| Element | Electron affinity (eV) |
|---|---|
| niobium | 0.92 |
| molybdenum | 0.75 |
| ruthenium | 1.05 |
| rhodium | 1.14 |